With PBE0, we obtain for ZnGeN2 in I-42d (-0.5% biaxial strain in the (001) plane) a calculated Eg (direct) of 3.719 eV. In experiments on unstrained ZnGeN2 (Pna21), the band gap is 3.2 eV (powder, diffuse reflectance at room temperature).
Calculations on In4 Se4 Sn1 in No. 205 with r2SCAN+rVV10 yield a magnetic moment per atom of 0.00 Bohr magnetons per atom.
With r2SCAN+rVV10, we obtain for C10H14N8NiO2 in C2/m a net magnetization of 0.067 T.
With r2SCAN, we obtain for Ge4 In1 La2 Pt3 in No. 115 a mean atomic volume of 20.3 Å³ per atom.
With r2SCAN, we obtain for an oxygen self-interstitial (O(i)) in amorphous Hf2Si2N2O5 (site-averaged, electron reservoir at the VBM and atomic reservoir of O2 molecules) (remark: the same calculation in HSE06 failed its lab check in oxides; a learned potential made the glass) a formation energy of the defect with charge +1 of -1.15 eV, a formation energy of the defect with charge 0 of -0.93 eV, a formation energy of the defect with charge -1 of 0.17 eV and a formation energy of the defect with charge -2 of 0.86 eV.
With r2SCAN+rVV10, we obtain for C16H22CdN4O8 in No. 2 an electric field gradient (EFG) Vzz at cadmium nuclei of 9.62 ×10²¹ V/m² and an EFG asymmetry (Cd) of 0.46.
With HSE06, we obtain for the (111) surface of AgPdF6 in P-1 (ending in 0.5 F (out of AgPdF2) over half a plane of F, half a plane of AgPdF2, half a plane of F, 2 F, AgPdF1.5 (out of AgPdF2) and 2 F, from the bulk band edges) a surface ionization potential (IP) of 10.17 eV.
Calculations on Hf1 In2 Zn1 in No. 123 with WC yield a lowest q = 0 optical phonon frequency ν_opt (minus sign if imaginary) of 102.9 cm^-1.